Q: What does HSE06 give for monoclinic Cs2La3YCl14 (space group P21/m, No. 11)?
A: The computed direct band gap is 5.80 eV.

Task: estimate the HSE06 result for cubic SmN (space group Fm-3m, No. 225) (remark: 4f levels left out).
Answer: computed direct band gap 0.84 eV
In the lab, SmN (rock salt, Fm-3m) shows a smallest direct gap of 1.0 eV (film, 300 K, optical reflection and transmission).